## BiSbSTeSe [No. 8], (100) plane strained biaxially by +2%
PET-OMat-S+D3(BJ) (machine-learned potential) results
lowest optical-branch frequency at the BZ center (negative for an imaginary mode): 41.50 cm^-1

## ordered In0.5Ga0.5Sb [No. 25]
hybrid DFT (HSE06) results
lowest optical-branch frequency at the BZ center (negative for an imaginary mode): 31.55 cm^-1

## tantalum niobium hafnium carbide (Ta2Nb3HfC6) [No. 156]
DFT (PBEsol) results
lowest optical-branch frequency at the BZ center (negative for an imaginary mode): 89.51 cm^-1
ab-plane electron-phonon resistivity at room temperature: 22.64 μΩ·cm
phonon-induced electrical resistivity in the c direction at room temperature: 26.73 μΩ·cm
electron-phonon coupling strength λ: 0.687
electronic mean free path ℓ at room temperature: 4.394 nm

## Ga2SiO5 [Cmcm]
DFT (r2SCAN) results
lowest optical-branch frequency at the BZ center (negative for an imaginary mode): 55.29 cm^-1

## Rb2AcLaSe4 [P2/m], on the lattice of K2AcLaSe4
DFT (PBEsol) results
lowest optical-branch frequency at the BZ center (negative for an imaginary mode): 45.49 cm^-1
mean electronic dielectric constant ε_∞: 5.357
static refractive index n(0) averaged over directions: 2.314

## HfRuNiSi2 [I-4m2]
MACE-MPA-0 (machine-learned potential) results
lowest optical-branch frequency at the BZ center (negative for an imaginary mode): 97.13 cm^-1

## intermetallic Ba2PtAu [No. 38]
hybrid DFT (HSE06) results
lowest optical-branch frequency at the BZ center (negative for an imaginary mode): 50.61 cm^-1

## silver mercury aluminum oxide (AgHg2AlO4) [No. 121]
DFT (LDA) results
lowest optical-branch frequency at the BZ center (negative for an imaginary mode): -39.72 cm^-1

## WSCl4 [No. 2], P = 1 GPa
HSE06+D3(BJ) results
lowest optical-branch frequency at the BZ center (negative for an imaginary mode): 52.39 cm^-1

## intermetallic TiIr2Au [No. 123]
PET-OMAD-S (machine-learned potential) results
lowest optical-branch frequency at the BZ center (negative for an imaginary mode): 108.1 cm^-1

## K2VI3F [Immm]
hybrid DFT (HSE06) results
lowest optical-branch frequency at the BZ center (negative for an imaginary mode): 34.46 cm^-1

## Pb4GeSe3Te2 [No. 160]
DFT (PBEsol) results
lowest optical-branch frequency at the BZ center (negative for an imaginary mode): -46.60 cm^-1

## GeO2 [No. 46], uniaxial strain ε = -1% along [100]
DFT (PBEsol) results
lowest optical-branch frequency at the BZ center (negative for an imaginary mode): 74.51 cm^-1
mean electronic dielectric constant ε_∞: 2.461
static refractive index n(0) averaged over directions: 1.569
experimental value: unstrained GeO2 (P42/mnm): electronic permittivity = 4.1 (in the basal plane); unstrained GeO2 (quartz, P3121): refractive index = 1.735

## intermetallic Cu3Au2Sn [No. 12], -3% biaxial (010) strain at constant perpendicular cell length
DFT (PBEsol) results
lowest optical-branch frequency at the BZ center (negative for an imaginary mode): 85.10 cm^-1

## Bi2OSe2 [No. 12]
HSE06+D3(BJ) results
lowest optical-branch frequency at the BZ center (negative for an imaginary mode): 39.34 cm^-1

## ScSi2TaO8 [No. 82]
DFT (PBEsol) results
lowest optical-branch frequency at the BZ center (negative for an imaginary mode): 194.9 cm^-1
mean electronic dielectric constant ε_∞: 4.777
Tr(κ_L)/3 at room temperature: 10.96 W/(m·K)
lattice contribution to the thermal conductivity normal to the c axis at room temperature: 12.60 W/(m·K)
κ_L along the c axis at room temperature: 7.688 W/(m·K)
isotropic average of the lattice thermal conductivity tensor at room temperature in the absence of isotopic disorder: 10.98 W/(m·K)

## NiCu2Al [F-43m], on the lattice of PtCu2Al
DFT (r2SCAN) results
lowest optical-branch frequency at the BZ center (negative for an imaginary mode): 129.5 cm^-1

## FeSi-type ReSi
HSE12s results
lowest optical-branch frequency at the BZ center (negative for an imaginary mode): 133.8 cm^-1

## scandium copper telluride (ScCuTe2) [No. 113]
DFT (PBEsol) results
lowest optical-branch frequency at the BZ center (negative for an imaginary mode): 56.62 cm^-1

## Ru3As7P5 [No. 1]
DFT (PBEsol) results
lowest optical-branch frequency at the BZ center (negative for an imaginary mode): 116.4 cm^-1

## MgTa2O6 [P42/mnm], -1.6% uniaxial strain along [110]
DFT (PBEsol) results
lowest optical-branch frequency at the BZ center (negative for an imaginary mode): 15.21 cm^-1

## Rb2HCl [No. 123]
PET-OMAD-S (machine-learned potential) results
lowest optical-branch frequency at the BZ center (negative for an imaginary mode): 36.24 cm^-1

## intermetallic NiAlSn [No. 216]
DFT (PBEsol) results
lowest optical-branch frequency at the BZ center (negative for an imaginary mode): 206.6 cm^-1

## CaMgAsCl [No. 166]
r2SCAN+D3(BJ) results
lowest optical-branch frequency at the BZ center (negative for an imaginary mode): 74.15 cm^-1

## ZrSe2Br2 [C2/m], -1.2% biaxial strain in the (001) plane
HSE06+D3 results
lowest optical-branch frequency at the BZ center (negative for an imaginary mode): 53.07 cm^-1

## barium yttrium palladium phosphide (BaYPd2P2) [No. 164]
hybrid DFT (HSE06) results
lowest optical-branch frequency at the BZ center (negative for an imaginary mode): 74.12 cm^-1

## sodium tin zirconium telluride (Na2SnZrTe4) [No. 10]
DFT (PBEsol) results
lowest optical-branch frequency at the BZ center (negative for an imaginary mode): 33.78 cm^-1

## bismuth molybdenum nitride (BiMoN3) [No. 63], (001) plane strained biaxially by -1%
DFT (PBEsol) results
lowest optical-branch frequency at the BZ center (negative for an imaginary mode): 28.29 cm^-1

## Ba2MnZn2P2O2 [No. 139]
DFT (r2SCAN) results
lowest optical-branch frequency at the BZ center (negative for an imaginary mode): 68.27 cm^-1

## Sc2AlN3 [P2/m]
DFT (r2SCAN) results
lowest optical-branch frequency at the BZ center (negative for an imaginary mode): 68.00 cm^-1

## Ga2Se2Te [No. 109], (110) plane strained biaxially by -1.5%
hybrid DFT (HSE06) results
lowest optical-branch frequency at the BZ center (negative for an imaginary mode): 43.07 cm^-1

## chalcopyrite CuInSe2, (110) plane strained biaxially by +2.4%
N12 results
lowest optical-branch frequency at the BZ center (negative for an imaginary mode): 62.65 cm^-1